| Compound | Symmetry | System | Method | Remark | Result | observed |
|---|---|---|---|---|---|---|
| Fe5PdNi6 | Immm | - | WC | - | magnetization M 1.48 Bohr magnetons per atom | - |
| Li7N4Nb | No. 137 | - | r²SCAN | - | heat of formation -0.88 eV/atom | - |
| Al2As3Ga2P | No. 38 | substitutional Cd on the Al site (CdAl) (next to 2 As and 2 P), 1 in 8 | r²SCAN | - | lattice parameter a 3.989 Å; unit cell dimension b 7.982 Å; c 11.29 Å; avg. dopant–NN distance (4 neighbors) 2.566 Å; volume change per atom 1.242 % | - |
| C3H9B3Cl9N3Si3 | No. 161 | - | r2SCAN+rVV10 | - | volume 16.2 A^3/atom | volume = 17.36 Å³/atom (diffraction) |
| Ca6Mg5Al | C2/m | neutral Ca vacancy (next to 2 Al, 6 Ca and 6 Mg), 24-atom cell, from the pure elements | HSE | doubtful: it includes the strain energy of another functional's geometry | ΔE_f 1.04 eV | - |
| MgAs2O6 | P-31m | - | r2SCAN+U | - | shear modulus 91 GPa; Young's modulus 228 GPa | - |
| Cr2K3Te6V | No. 12 | - | r2SCAN+rVV10 | - | local magnetic moment on Cr 3.24 Bohr magnetons; local magnetic moment on V 2.16 Bohr magnetons | - |
| In2CrF5 | P-1 | - | r2SCAN+U+rVV10 | - | rms displacement u_rms of F along [100] at T = 298 K 0.137 Å; b-axis RMS displacement of F at 298 K 0.130 Å; F c-axis RMS displacement at 298 K 0.147 Å | - |
| Os2Re | No. 63 | - | r²SCAN | - | volume 14.2 A^3/atom | - |
| GaSe2 | P-1 | holes | HSE06 with spin–orbit coupling | - | S (900 K, doping 1e+18 cm⁻³) 746 μV/K; S (900 K, doping 1e+19 cm⁻³) 566 μV/K; S (900 K, doping 1e+20 cm⁻³) 368 μV/K; S (900 K, doping 1e+21 cm⁻³) 170 μV/K | - |
| BaZrO3/BiYO3 heterostructure, strained to LaInO3 (001) | - | - | a dielectric-dependent hybrid with spin–orbit coupling | - | VBO (BaZrO3 relative to BiYO3) -1.40 eV; calculated energy gap of BaZrO3 5.27 eV; calculated energy gap of BiYO3 3.60 eV | - |
| tetrarooseveltite (bismuth arsenate) | - | - | r2SCANh | - | calculated minimum vertical band gap 4.542 eV | - |
| FeGa2Pd8 | No. 12 | - | r2SCAN with spin–orbit coupling | - | spin-only magnetisation 0.28 T | - |
| Nb3PtTa4 | No. 123 | - | r²SCAN | - | average imaginary part of the interband relative permittivity (800–2500 nm) 46 | - |
| GeSb4Se7 | No. 164 | at 4 GPa | r2SCAN+rVV10 | - | calculated energy band gap 0.00 eV | - |
| HfSe6Zr2 | No. 164 | - | r²SCAN | - | bulk modulus K 25 GPa | - |
| Ac2BiIrO8 | No. 2 | - | r2SCAN shifted to the HSE06 gap | - | calculated absorption threshold measured from the band-gap energy 0.05 eV; photon energy hν at the 10 per micron onset of direct absorption 2.50 eV; direct-transition absorption coefficient α(589 nm) 0.00 per μm; ideal solar cell efficiency η (thickness L = 0.5 μm, direct absorption) 15.0 % | - |
| PdPtSb | No. 129 | - | r²SCAN | - | interband ε_2 at 0.5 eV 36; interband ε_2 at 0.75 eV 29; interband ε_2 at 1 eV 33; interband ε_2 at 1.25 eV 31; interband ε_2 at 1.5 eV 22; interband ε_2 at 2 eV 17 | - |
| BaAgTeF | P4/nmm | - | HSE | - | calculated direct band gap 2.52 eV; calculated E_gap with SO coupling 2.27 eV; calculated lowest direct energy gap with spin–orbit effects 2.27 eV | - |
| C28H20Br2HgN8O2 | P-1 | F on O's site, in equilibrium with the phases into which the crystal would decompose | r2SCAN+rVV10 with HSE06 band edges | further charges may be stable | defect formation energy with E_F halfway between the VBM and CBM 2.01 eV | - |
| hexagonal neodymium phosphate | - | - | r²SCAN | signs depend on the cell's orientation | piezoelectric constant e14 -0.03 C/m2 | - |
| Ca2MnS3 | P-3m1 | on the lattice of Ca2MgS3 | r²SCAN | - | electron effective mass 0.49 m₀ | - |
| Al3Sc2Zn | No. 166 | - | HISS | - | frequency of the lowest Γ-point optical mode (negative values denote imaginary frequencies) 127.2 cm⁻¹ | - |
| LaScRuO6 | P312 | - | r²SCAN | - | average spin moment per Ru atom including induced moments 1.98 Bohr magnetons | - |